Compound	Symmetry	System	measured	Functional	Remark	Result
Ti3RuS6	R-3	-	-	r²SCAN	-	orbital-resolved DOS at E$_F$ for Ti 3d (eV⁻¹ per Ti atom) 1.18; orbital-resolved DOS at E$_F$ for Ru 4d (eV⁻¹ per Ru atom) 0.77; orbital-resolved DOS at E$_F$ for S 3p (eV⁻¹ per S atom) 0.10
Cu$_2$BaS$_2$	I4/mmm	-	-	r²SCAN	-	barium electric field gradient (V$_{zz}$) -3.64 ×10²¹ V/m²; EFG asymmetry parameter η at the Ba site 0.00; Ba quadrupolar coupling constant C$_Q$ (absolute value) 20.8 MHz; highest Ba NQR frequency 10.4 MHz; copper electric field gradient (V$_{zz}$) 0.48 ×10²¹ V/m²; EFG asymmetry parameter η at the Cu site 0.00
AuNiLa$_4$	P2$_1$/m	-	-	r²SCAN	-	C$_{44}$ 16.6 GPa; C$_{55}$ 18.7 GPa; C$_{66}$ 12.6 GPa; C$_{15}$ -9.9 GPa; C$_{25}$ -1.4 GPa; C$_{35}$ -2.6 GPa
Sc$_4$C$_3$	I-43d	-	-	HSE06	-	calculated energy band gap 1.01 eV
Y5MnGa3	P6_3/mcm	-	-	r²SCAN	-	K$_0$ 61 GPa
Ag2Te2Se3	P-1	-	-	r2SCAN+rVV10	-	CIELAB lightness L* 79; color coordinate a* 0.00; CIELAB b* (+ yellow, − blue) 0.00; C* 1
ordered GaSe$_{0.5}$S$_{0.5}$	P-3m1	-	GaSe0.5S0.5 (alloy, layered hexagonal, P63/mmc): highest zone-centre phonon 340 cm⁻¹ (Raman spectroscopy)	r2SCAN+D3(BJ)	without LO-TO splitting	ω$_{max}$(Γ) 347 cm^-1
MgSrS$_2$O$_8$	R-3	+3% (0001) biaxial strain	-	HSE06	-	calculated smallest direct gap 7.912 eV; ΔE vs. the undeformed cell 7.826 meV atom⁻¹; avg. in-plane stress (+ = tension) 3.344 GPa
BiSc$_2$As	R-3m	-	-	r²SCAN	metallic, and in good metals electrons carry most of the heat	bulk/shear modulus ratio 1.72; speed of longitudinal sound waves 4.55 km/s; transverse sound velocity 2.60 km/s; v$_m$ 2.89 km/s; θ$_D$ 300 K; minimal lattice thermal conductivity (k$_{min}$) 0.66 W m-1 K-1
MnCaSbO$_6$	P-31c	-	-	r2SCAN+U	-	oxygen 2p occupation number per atom 5.0; occupied O 2p band center relative to the Fermi level -2.21 eV
αII-VO$_5$P	-	-	-	r2SCAN+rVV10	-	V-projected mean phonon frequency 367 cm^-1; P-projected mean phonon frequency 618 cm^-1; O-projected mean phonon frequency 513 cm^-1
TiPt2S6	R-3	at 6 GPa	-	B3PW91	-	calculated smallest direct gap 1.548 eV
BeKPO$_4$	Pna2$_1$	300 K	-	r²SCAN	-	median heat-carrier speed in the least thermally conductive direction 1.3 km/s
Os$_4$CeB$_4$	P4$_2$/n	-	-	r²SCAN	-	calculated density 13.76 g/cm^3; energy relative to competing phases -53 meV atom⁻¹; E$_{coh}$ per atom 7.27 eV per atom; N(E$_F$) 0.00 per eV per atom
ZnCo$_2$Hf	P4/mmm	-	-	r2SCAN + SOC	-	Co orbital magnetic moment (spin quantization axis along c) 0.056 μB; m$_L$(Co) with spins along the a direction 0.054 μB
Mg4TeSe3	Pmn21	-	-	HSEsol	-	calculated energy band gap 3.38 eV
BiIn$_6$	R-3	-	-	r²SCAN	-	real part of the dielectric constant at a wavelength of 633 nm -35; ε″(633 nm) 21
ZnAc$_6$Si$_2$S$_{14}$	P3	-	-	r2SCAN+rVV10	-	energy above the hull (EAH) 0.0 meV atom⁻¹; E$_{coh}$ per atom 5.39 eV per atom; calculated density 5.52 g/cm^3; formation enthalpy with spin-orbit coupling -2.016 eV per atom
Al$_6$Au$_2$Pt	Immm	-	-	r²SCAN	-	reflectivity at 450 nm 14 %; reflectivity at 550 nm 78 %; reflectivity at 633 nm 88 %; reflectivity at 650 nm 89 %
P$_{12}$O$_{25}$	Pmn2$_1$	-	-	r2SCAN+rVV10	-	K$_0$ 47 GPa
Sn$_3$O$_4$	P2$_1$/c	H interstitial defect, optimal growth conditions for forming the defect	-	r2SCAN+rVV10 with HSE06 band edges	-	E$_f$(q = +1, E$_F$ = E$_{VBM}$) -0.33 eV; E$_f$(q = -1, E$_F$ = E$_{VBM}$) 3.69 eV
Zn$_2$Sr$_2$O$_2$TeSe	P3m1	holes	-	r2SCAN + SOC	-	thermoelectric power (TEP) at 900 K with doping of 1e+18 per cubic centimetre 526 uV/K; thermoelectric power (TEP) at 900 K with doping of 1e+19 per cubic centimetre 328 uV/K; thermoelectric power (TEP) at 900 K with doping of 1e+20 per cubic centimetre 139 uV/K
InPd$_2$Y$_2$	P4/mbm	-	-	r²SCAN	-	root mean square atomic displacement (Y, ∥ c, 298 K) 0.085 angstrom; u$_{rms}$,⊥c(Y, 298 K) 0.098 angstrom; root mean square atomic displacement (Pd, ∥ c, 298 K) 0.107 angstrom; u$_{rms}$,⊥c(Pd, 298 K) 0.101 angstrom; root mean square atomic displacement (In, ∥ c, 298 K) 0.133 angstrom; u$_{rms}$,⊥c(In, 298 K) 0.094 angstrom
LiBC$_2$O$_4$F$_2$·2H$_2$O	P2$_1$/c	-	-	r2SCAN+rVV10	-	K$_0$ 21 GPa
AgPd(SO4)2	C2/m	-	-	r2SCAN shifted to the HSE06 gap	-	n (λ = 589 nm, E at 40° to a) 2.40; refractive index at 589 nm at 38° to the c axis 2.18; index of refraction along b at a wavelength of 589 nm 2.36
Lu3Fe on amorphous HfO2	-	-	-	r²SCAN	a learned potential made the glass; this method failed a lab check: effective work function on HfO₂	WF_eff 3.247 eV
PbInI$_3$	Cmcm	-	-	HSE06@PBE	-	calculated energy band gap 2.45 eV
RuB	P-6m2	-1% (10-10) biaxial strain	-	SG4	-	lowest zone-centre optic mode frequency (negative when imaginary) 575.3 cm^-1
Nb6WRh	Pm-3	-	-	WC	-	electronic DOS in a window of about ±0.4 eV centered on the Fermi energy 1.032 states/eV per atom
MgCaSrAsP	Cmc2$_1$	300 K	-	r2SCAN+rVV10	-	a-axis lattice thermal conductivity of a single 100 nm grain 2.6 W m-1 K-1; κ$_L$ ∥ b (within one 100 nm grain) 1.4 W m-1 K-1; lattice thermal conductivity along the c axis within a single 100 nm grain 2.0 W m-1 K-1
AlMnSi	I4mm	electrons	-	HSE06 + SOC	-	thermoelectric power (TEP) at 900 K with doping of 1e+18 per cubic centimetre -793 uV/K; thermoelectric power (TEP) at 900 K with doping of 1e+19 per cubic centimetre -595 uV/K; thermoelectric power (TEP) at 900 K with doping of 1e+20 per cubic centimetre -398 uV/K; thermoelectric power (TEP) at 900 K with doping of 1e+21 per cubic centimetre -211 uV/K
SnY$_6$As$_2$Te$_3$	C2/m	-	-	r2SCAN+rVV10	-	orbital-resolved DOS at E$_F$ for Y 4d (eV⁻¹ per Y atom) 0.55; orbital-resolved DOS at E$_F$ for Sn 5s (eV⁻¹ per Sn atom) 0.004; orbital-resolved DOS at E$_F$ for Sn 5p (eV⁻¹ per Sn atom) 0.16; orbital-resolved DOS at E$_F$ for As 4s (eV⁻¹ per As atom) 0.003; orbital-resolved DOS at E$_F$ for As 4p (eV⁻¹ per As atom) 0.056; orbital-resolved DOS at E$_F$ for Te 5s (eV⁻¹ per Te atom) 0.003